DFT results

| crystal | space group | case | measured | method | calculated band-gap energy [eV] |
|---|---|---|---|---|---|
| Rb$_{2}$BeCdAs$_{2}$ | P$\bar{4}$m2 | - | - | HSE06 | 1.1 |
| K$_{2}$AcNpO$_{6}$ | P2$_{1}$/c | - | - | HSE06 | 3.0 |
| SrZrSO$_{6}$ | P312 | - | - | HSE06 | 4.1 |
| ordered Ba$_{0.75}$Ca$_{0.25}$Se | Cmmm | - | - | HSE06 | 2.7 |
| (100)-oriented HfWSi surface | Pnma | film 13.8 angstroms in thickness | - | mBEEF | 0.0 |
| Rb$_{8}$PbGe$_{3}$S$_{12}$ | Cm | - | - | HSE06 | 2.6 |
| Tutton's salt Rb$_{2}$Ni(SO$_{4}$)$_{2}$·6H$_{2}$O | - | - | - | HSE06 | 6.4 |
| NiAs-type magnesium telluride | - | - | MgTe (F-43m): band gap = 3.6 eV | LDA | 0.8 |